Q: What does DFT (PBEsol) give for orthorhombic CuGeO3?
A: The static k value is 9.

Q: What does r2SCAN shifted to the HSE06 gap give for MgHfTeO6 in P-31c?
A: The refractive index for 589 nm light polarised normal to the c axis is 1.97 and the real part of the refractive index for E ∥ c at 589 nm is 1.84.

Q: What does r2SCAN meta-GGA give for Mn2Fe3Ge in I4_1/amd, no. 141?
A: The G is 65.3 GPa, the modulus of elasticity in tension is 169 GPa, the transverse contraction ratio is 0.29, the calculated density is 7.84 g/cc, the bulk modulus of elasticity is 134 GPa and the universal anisotropy is 3.3.

Task: estimate the r2SCAN+rVV10 result for HgCdS2 in I-42d.
Answer: bulk elastic modulus 62 GPa

Q: What does HSE12s+SOC give for SrPt2PbGe in P4/nmm, no. 129?
A: The computed E_gap is 0.0 eV.

Task: estimate the r2SCAN meta-GGA result for Tl2Mn2TiSe4 in C2/m, no. 12.
Answer: me* 1.90 mₑ

Task: estimate the r2SCAN meta-GGA result for Sc3Zr3Ni2 in Pmc2_1, no. 26.
Answer: G 25 GPa and modulus of elasticity in tension 69 GPa

Q: What does DFT (PBEsol) give for HfRh in P4/mmm, no. 123 (on the lattice of TaRh)?
A: The density of states within about 0.2 eV of the Fermi energy is 0.853 states/eV per atom, the ⟨vF⟩ is 6.036 10⁵ m/s, the Hill shear modulus is 54.14 GPa, the Young's modulus (Voigt–Reuss–Hill average) is 152.2 GPa, the single-crystal elastic constant C12 is 162.1 GPa and the single-crystal elastic constant C13 is 230.0 GPa.

Task: estimate the HSE06 hybrid DFT result for ferroelectric orthorhombic HfO2 (-3% biaxial strain in the (001) plane, other dimensions held).
Answer: computed minimum direct band gap 6.198 eV
In experiments on unstrained HfO2 (monoclinic, P21/c), the smallest direct gap is 5.61 eV (powder, 300 K, diffuse reflectance).

Task: estimate the DFT-LDA result for X2-Y2SiO5 (remark: of the electrons alone, at long wavelengths).
Answer: real part of the refractive index 1.90 and Δn 0.0323
Measurements on it find a refractive index of 1.8 (at 420 nm, at emission peak wavelength).

Task: estimate the r2SCAN meta-GGA result for beta-TiFeH in Pmma.
Answer: net magnetic moment μ 0.3 μB per atom

Q: What does r2SCAN with hybrid band edges give for 4H-SiC covered by amorphous Al0.6Sc0.4O1.5 (remark: a learned potential made the glass)?
A: The VBM of 4H-SiC relative to Al0.6Sc0.4O1.5 is 2.435 eV.